DFT results

- cryolite-type Na3CuF6 in P21/c: DFT (r2SCAN) average volume per atom 11.9 Å³/atom
- Sb2WO6 in Aea2, biaxial ε_∥ = +1.5%, (010) plane: MACE-MPA-0 (machine-learned potential) (remark: doubtful: it relaxed to a cell whose proportions differ from the given one's by over 8%) average volume per atom 15.1 Å³/atom [experiment: unstrained Sb2WO6 (P-1): volume 14.04 Å³/atom (295 K, diffraction)]
- NaPbBi in P-6m2: DFT (LDA) average volume per atom 29.0 Å³/atom
- TiNbSi3Sb in Cmcm: DFT (r2SCAN) average volume per atom 16.2 Å³/atom